Computed values

According to r2SCAN meta-GGA, Sc4Zn2Ga5 (space group P2/m) has a volume per atom of 17.9 Å^3/atom.
At the r2SCAN meta-GGA level, AlB3N4 (space group R3m, #160) shows a volume per atom of 7.0 Å^3/atom.
According to SCAN+rVV10, Ca2BiSbO6 (space group R-3) has a volume per atom of 14.0 Å^3/atom.
At the r2SCAN meta-GGA level, K2VI5Br (space group I4mm) shows a volume per atom of 38.0 Å^3/atom.
According to r²SCAN+D3(BJ)-ATM, Ca2PtAu5Al4 (space group Cmmm, #65) has a volume per atom of 18.9 Å^3/atom.
According to PET-OMAD-S+D3(BJ) (machine-learned potential), InGa2AlP4 (space group P-42m, #111) (+0.5% isotropic strain within the (001) plane) has a volume per atom of 21.0 Å^3/atom.
According to r2SCAN meta-GGA, Co3ZnC (space group Pm-3m) (remark: doubtful) has a volume per atom of 10.7 Å^3/atom.
At the r²SCAN+rVV10 level, C4H5AgN4O3 (space group P21) shows a volume per atom of 9.9 Å^3/atom.
According to r2SCAN meta-GGA, Na12Sr4Cd4GeTe12 (space group I23, #197) has a volume per atom of 31.5 Å^3/atom.
At the r2SCAN meta-GGA level, Hg2AuCu (space group P4/mmm, #123) shows a volume per atom of 18.1 Å^3/atom.
According to r²SCAN+rVV10, AgGe3Te4 (space group Imm2, #44) has a volume per atom of 25.7 Å^3/atom.
At the HSE06 hybrid DFT level, In3Al5As8 (space group P-4, #81) shows a volume per atom of 24.8 Å^3/atom.
At the HSE06 hybrid DFT level, CdBiO3 (space group R3, #146) shows a volume per atom of 14.4 Å^3/atom.
At the r2SCAN meta-GGA level, Sc6Au2CO (space group Fm-3m, #225) shows a volume per atom of 17.2 Å^3/atom.
According to MS2, Zn5Se2Te3 (space group I-4m2, #119) has a volume per atom of 25.8 Å^3/atom.
According to r2SCAN meta-GGA, MgZnS2 (space group P3m1, #156) has a volume per atom of 21.1 Å^3/atom.
At the HSE06 hybrid DFT level, Be4IrAl (space group F-43m, #216) shows a volume per atom of 9.4 Å^3/atom.
Experiment gives AlSb (F-43m) a volume of 28.86 Å³/atom (diffraction). According to r2SCAN meta-GGA, cubic AlSb has a volume per atom of 29.5 Å^3/atom.
At the r²SCAN+rVV10 level, Cs5La6CuSe12 (space group P321, #150) shows a volume per atom of 35.4 Å^3/atom.
According to r2SCAN meta-GGA, Rb6Te2SeS (space group P3, #143) has a volume per atom of 41.7 Å^3/atom.
At the r2SCAN meta-GGA level, MgGa2TiO6 (space group P-1, #2) shows a volume per atom of 10.9 Å^3/atom.
According to r²SCAN+rVV10, Zr4Pt2N (space group Fd-3m, #227) has a volume per atom of 17.4 Å^3/atom.
According to r2SCAN meta-GGA, Sr2AmNbO6 (space group P21/c, #14) has a volume per atom of 14.6 Å^3/atom.
Experimentally, Zr (Im-3m) has a volume of 23.72 Å³/atom (diffraction). At the HSE06 hybrid DFT level, ω-Zr (space group P6/mmm, #191) shows a volume per atom of 23.0 Å^3/atom.
At the r2SCAN meta-GGA level, NaGdCd10O8S4 (space group P1) shows a volume per atom of 19.0 Å^3/atom.
According to DFT (PBEsol), Nb5Cr (space group P4/mmm, #123) has a volume per atom of 16.5 Å^3/atom.
According to r2SCAN meta-GGA, LuZrTi2P2 (space group I4mm, #107) has a volume per atom of 17.1 Å^3/atom.
In experiments on C (R-3m), the volume is 8.74 Å³/atom (diffraction). At the rVV10 level, rhombohedral graphite (C) (space group R-3m, #166) shows a volume per atom of 8.9 Å^3/atom.
In experiments on Ba4Au3Ge20 (Pm-3n), the volume is 23.32 Å³/atom (diffraction). According to vdW-DF2, type-I clathrate Ba4Au3Ge20 has a volume per atom of 27.6 Å^3/atom.
At the r2SCAN meta-GGA level, Sc2MgCo5B2 (space group P4/mbm, #127) shows a volume per atom of 11.6 Å^3/atom.
At the r²SCAN+rVV10 level, HfZrS6 (space group Pm, #6) shows a volume per atom of 20.7 Å^3/atom.
At the r²SCAN+rVV10 level, C13H10FNO (space group P-1, #2) shows a volume per atom of 9.1 Å^3/atom.